Within r2SCAN meta-GGA, CrB-type HfAl in Cmcm is found to have a formation energy of -0.45 eV per atom. In experiments on it, the formation enthalpy is -79.79 kJ/mol (direct synthesis calorimetry).
Within PET-OMAD, B1 Nb2 Sn1 in P6$_3$/mmc is found to have a rise of pressure for each kelvin at fixed volume and 300 K by a learned potential of 2.98 MPa/K.
the (3 1 0) CsCl-type lithium aluminide surface was studied in r²SCAN+rVV10, where its surface energy equals 0.91 J/m².
A sheet of skippenite (Bi$_2$Se$_2$Te) in R$\bar{3}$m (3L) was studied in PBE+D3(BJ), where its cleavage energy equals 0.43 J/m².
Within rev-vdW-DF2, a sheet of 2H-tungsten disulfide (2L) is found to have a cleavage energy of 0.38 J/m².
Within r²SCAN+D3(BJ), a neutral molybdenum vacancy defect (Vac$_\text{Mo}$) in ordered W$_{0.5}$Mo$_{0.5}$SSe in P$\bar{6}$m2 (24-atom simulation cell) (remark: doubtful: the moment doesn't fit the electron count, so bands are partly filled on this k-mesh) is found to have a net spin moment of the cell of 2.708 μB and a largest spin moment on one atom of 0.224 μB.
Bi1 La1 O2 Te1 in I4$_1$/amd was studied in r²SCAN+rVV10, where its lowest optical vibration at Γ equals 33 cm⁻¹, its highest vibration at Γ, with the longitudinal shift equals 504 cm⁻¹ and its mean frequency of the polar vibrations equals 76 cm⁻¹.
ordered Cs$_{1.5}$Na$_{0.5}$Br in P$\bar{3}$m1 was studied in r²SCAN+rVV10, where its density equals 2.83 g/cm³, its energy above competing phases equals 77 meV/atom, its cohesive energy equals 2.37 eV/atom and its states at Fermi level equals 0.21 per eV per atom.
Within GGA-PBEsol, Fe1 Hf1 Si1 in Pnma (remark: doubtful) is found to have a lattice constant c of 6.815 Å. Measurements on Fe1 Hf1 Si1 (Pnma) find c = 7.155 Å (Guinier powder X-ray diffraction, on the paper's own axes).
Li1 Pt2 in Fd$\bar{3}$m was studied in PET-OMAD-S (machine-learned potential), where its longitudinal speed of sound in a polycrystal equals 4.457 km/s, its transverse speed of sound in a polycrystal equals 2.468 km/s and its elastic Debye temperature equals 321.5 K.
NiAs-type lanthanum monoiodide was studied in GGA-PBEsol, where its density of states within about 0.2 eV of the Fermi level equals 0.561 states/eV per atom, its mean Fermi velocity equals 3.876 10⁵ m/s, its shear modulus (Hill average) equals 35.70 GPa, its Young's modulus (Hill average) equals 87.10 GPa, its elastic constant C11 equals 82.63 GPa and its elastic constant C12 equals 28.25 GPa.
Hf1 Pt1 Ru1 Si2 in I$\bar{4}$m2 was studied in r2SCAN meta-GGA, where its density of states within about 0.2 eV of the Fermi level equals 0.334 states/eV per atom, its shear modulus (Hill average) equals 96.56 GPa, its Young's modulus (Hill average) equals 251.7 GPa, its elastic constant C11 equals 329.3 GPa, its elastic constant C12 equals 161.4 GPa and its elastic constant C13 equals 140.1 GPa.
Al2 Li3 in R$\bar{3}$m was studied in r²SCAN+rVV10, where its formation energy equals -0.19 eV per atom.
Within r2SCAN meta-GGA, Au1 Ba1 Li1 Sb2 in P4/nmm is found to have a density of 7.18 g/cm³, an energy above competing phases of 34 meV/atom, a cohesive energy of 3.24 eV/atom and a states at Fermi level of 0.35 per eV per atom.
L10 PdPt in P4/mmm was studied in GGA-PBEsol, where its density equals 17.00 g/cm³, its mean distance to the nearest neighbour equals 2.749 Å, its mean distance from Pd to its 12 nearest neighbours equals 2.751 Å and its mean distance from Pt to its 12 nearest neighbours equals 2.751 Å.
Within GGA-PBEsol, BeZn2S3 in P3m1 (+3% biaxial strain in the (10-10) plane) is found to have a lattice constant c of 9.300 Å, a density of 3.588 g/cm³, a mean distance to the nearest neighbour of 2.225 Å, a shortest distance from Zn to its first shell of neighbours of 2.305 Å, a longest distance from Zn to its first shell of neighbours of 2.359 Å and a strain normal to the (10-10) plane of -2.237 %.
Y2Au in Pnma was studied in r2SCAN meta-GGA, where its net magnetic moment equals 0.00 μB per atom.
MgZnO2 in P-6m2 (+1% uniaxial strain along [1-100]) was studied in GGA-PBEsol, where its bulk modulus equals 142 GPa.
Ca1 P2 Zn2 in P$\bar{3}$m1 was studied in r2SCAN meta-GGA, where its density equals 4.07 g/cm³, its energy above competing phases equals -105 meV/atom and its cohesive energy equals 3.21 eV/atom.
Within HSE06@PBE, monoclinic ZrO2 in P21/c (at 12 GPa) is found to have a computed smallest direct gap of 6.163 eV. Experiment gives ZrO2 (monoclinic, P21/c) at ambient pressure a smallest direct gap of 5.3 eV (electron energy loss spectroscopy).
Hg1 K2 Se4 Sn1 in I$\bar{4}$2m was studied in r²SCAN+rVV10, where its density equals 5.28 g/cm³, its energy above competing phases equals -26 meV/atom and its cohesive energy equals 2.99 eV/atom. When Hg1 K2 Se4 Sn1 (tetragonal) is measured, the density is 5.237 g/cm³ (calculated from X-ray cell).
Au4 Na1 Zn2 in I4/mmm was studied in GGA-PBE, where its volume equals 18.3 Å³ per atom.
Cu2 Si1 Te4 Zn1 in Pmm2 (temperature: 600) was studied in scattering in proportion to the density of states in r²SCAN with spin-orbit coupling, where its Seebeck coefficient without doping at 600 K, with scattering in proportion to the density of states equals -30 μV/K.
Within GGA-PBE, Ta4Pt5Sn5 in I-4 is found to have a density of 12.40 g/cm³ and a cohesive energy of 5.91 eV/atom.
Within HSE06 hybrid DFT, Be2 C2 S1 Sc2 in R$\bar{3}$m is found to have a computed least direct gap of 2.19 eV.
Within r2SCAN meta-GGA, MoN in Pm-3m is found to have a computed band gap of 0.00 eV. When MoN (P63mc) is measured, the band gap is 0 eV (a metal, no gap).
Rb1 Te2 Y1 in R$\bar{3}$m was studied in r2SCAN meta-GGA, where its computed band gap equals 1.60 eV.
Within r²SCAN+U, Cr2 Fe1 Li1 O7 in C2 is found to have a density of 3.66 g/cm³.
Within r²SCAN+rVV10, magnesium gallium selenide in I$\bar{4}$ is found to have a density of 4.54 g/cm³, an energy above competing phases of -8 meV/atom and a cohesive energy of 3.59 eV/atom.
Within HSE06 hybrid DFT, Ce1 Pt2 Sn2 Th1 in P$\bar{4}$m2 is found to have a computed band gap of 0.78 eV.
ScZr3 in I4/mmm was studied in GGA-PBE, where its net magnetic moment equals 0.00 μB per atom.
Within DFT-LDA, CuAu-type In$_{0.5}$Ga$_{0.5}$P (biaxially strained by +2% in the (001) plane, cell otherwise fixed) is found to have a hole mass (harmonic mean over directions) of 0.134 m_e, an energy relative to the unstrained cell of 9.229 meV/atom and a mean in-plane stress, positive in tension of 3.158 GPa.